Tables give the electron affinity of gadolinium as 20 kJ/mol. The electron affinity of mercury is not positive, as its atom forms no stable anion. For molybdenum, the electron affinity is 72 kJ/mol. The electron affinity of the uranium atom is 30 kJ/mol. Helium has no positive electron affinity: its atomic anion is unbound. In the gas phase, iron has an electron affinity of 15 kJ/mol as a free atom. For silver, the electron affinity is 126 kJ/mol. The electron affinity of the lead atom is 34 kJ/mol. The electron affinity of scandium is 17 kJ/mol. Krypton has no positive electron affinity: its atomic anion is unbound.